Computed values

hexagonal As₃Ge₃Y₁₀ [P6̄2m] / r2SCAN / energy above the convex hull: 49 meV/atom / atomization energy per atom: 4.94 eV/atom / DOS at EF: 0.57 per eV per atom / bare electronic specific heat coefficient γ: 21.3 mJ/(mol K²) / density: 5.62 g/cm3
tetragonal Bi₂O₂Se [I4/mmm] / PBEsol / lowest zone-centre optic mode frequency (negative when imaginary): 54.73 1/cm / mean linear thermal expansivity at 300 K: 16.54 ppm/K / linear thermal expansion coefficient perpendicular to the c axis at 300 K: 14.84 ppm/K / linear expansion coefficient α∥c at 300 K: 19.93 ppm/K / average Grüneisen parameter at 300 K: 2.086 / constant-pressure heat capacity (Cp) at 300 K: 115.70 J/(mol K); vs measured: linear thermal expansion coefficient = 28.2 10⁻⁶/K (along c, 298 to 398 K, X-ray diffraction)
cubic Ga₆La₂Ru [Fm3̄m] / r2SCAN / energy above the convex hull: 39 meV/atom / atomization energy per atom: 4.12 eV/atom / DOS at EF: 0.64 per eV per atom / bare electronic specific heat coefficient γ: 13.50 mJ/(mol K²) / density: 7.37 g/cm3
hexagonal Cu₆GaSi [P6̄m2] / r2SCAN / energy above the convex hull: 18 meV/atom / atomization energy per atom: 3.94 eV/atom / DOS at EF: 0.30 per eV per atom / bare electronic specific heat coefficient γ: 5.68 mJ/(mol K²) / density: 8.37 g/cm3